DFT results

According to SOGGA, C5H5NTe3 (P-1) (+1.2% biaxial strain in the (001) plane) has a calculated minimum vertical band gap of 0.535 eV. According to HISS, chalcopyrite MgSiN2 (I-42d) has a calculated minimum vertical band gap of 5.703 eV. Experimentally, MgSiN2 (Pna21) has a smallest direct gap of 6.35 eV (film, optical transmittance). At the GW (G0W0@PBE) level, CO2 (carbon dioxide) (#205) (at 6 GPa) shows a calculated minimum vertical band gap of 10.68 eV. According to DFT (LDA), BaMg2S3 (#71) has a calculated minimum vertical band gap of 2.065 eV. At the DD-RSH-CAM+SOC level, LiScPb2O6 (#146) (-0.8% strain applied along the [11-20] axis) shows a calculated minimum vertical band gap of 2.869 eV. At the DFT (LDA) level, GaInO3 (#160) shows a calculated minimum vertical band gap of 0.725 eV. As measured, GaInO3 (β-Ga2O3 type, C2/m) has a band gap of 3.3 eV (approximate). At the PBE0 level, KHBr2 (#140) (+3% shear, axes [001] and [100]) shows a calculated minimum vertical band gap of 6.174 eV. At the DFT-HSE06 level, hexagonal WSi2 (P6222) (-1% biaxial strain in the (10-10) plane) shows a calculated minimum vertical band gap of 1.102 eV.